{"compound": "tetragonal lead titanate", "space_group": "P4mm, #99", "method": "DFT-r2SCAN", "dE_g/dP [meV/GPa]": -50.9, "calculated derivative of the band gap with respect to ln V [eV]": 2.10, "modulus of hydrostatic compression [GPa]": 41.3, "measured": "bulk modulus = 85.7 GPa (tetragonal perovskite, X-ray diffraction)"}
{"compound": "orthorhombic ReSe2Cl12", "space_group": "Fdd2, #43", "method": "r²SCAN+rVV10", "E above hull [meV/atom]": 0.0, "cohesive energy [eV per atom]": 2.61, "ρ [g/cm³]": 3.36, "ΔEf with SOC [eV per atom]": -0.664}
{"compound": "monoclinic InSc3Sr2O8", "space_group": "Cm, #8", "system": "+0.75% (100) biaxial strain", "method": "DFT-PBEsol", "lowest optical-branch frequency at the BZ center (negative for an imaginary mode) [cm⁻¹]": 79.49}
{"compound": "monoclinic ferric oxide", "space_group": "C2/m, #12", "method": "r²SCAN+U", "cell volume per atom [A^3/atom]": 11, "measured": "Fe2O3 (R-3c): volume = 10.06 Å³/atom (diffraction)"}